Simulation summary

Q: What does HSE06 hybrid DFT give for Li2Si2O5 (LS2) (No. 37)?
A: The atomic volume is 11.3 Å³/atom.
Measurements on it find a volume of 11.23 Å³/atom (293 K, diffraction).

Task: estimate the r2SCAN meta-GGA result for Ta4AlGe (No. 124).
Answer: real part of the dielectric constant at a wavelength of 633 nm 7.0 and ε_2 at 633 nm 23